SrRbSb in Pnma; HSE06+D3; volume: 39.1 Å³/atom
purple plague (Al$_{2}$Au), +1% biaxial strain in the (001) plane; AM05; volume: 18.3 Å³/atom; vs experiment: unstrained Al2Au (Fm-3m): volume 18.00 Å³/atom (diffraction)
Pt$_{2}$Te$_{3}$ in R$\bar{3}$c, no spin; optB86b-vdW; volume: 25.1 Å³/atom; vs experiment: Pt2Te3 (R-3m): volume 23.54 Å³/atom (diffraction)
Na2PtTe in Cmcm; r2SCAN+rVV10; volume: 23.4 Å³/atom
InTiN$_{2}$ in P4/mmm, 1 + 1 superlattice; PBE; volume: 11.6 Å³/atom
InO in Fm$\bar{3}$m; r2SCAN; volume: 16.1 Å³/atom
Ir$_{2}$PaLu in Amm2; r2SCAN; volume: 20.4 Å³/atom
In2Te3 in Cc; r2SCAN+rVV10; volume: 35.9 Å³/atom; vs experiment: In2Te3 (F-43m): volume 35.18 Å³/atom (diffraction)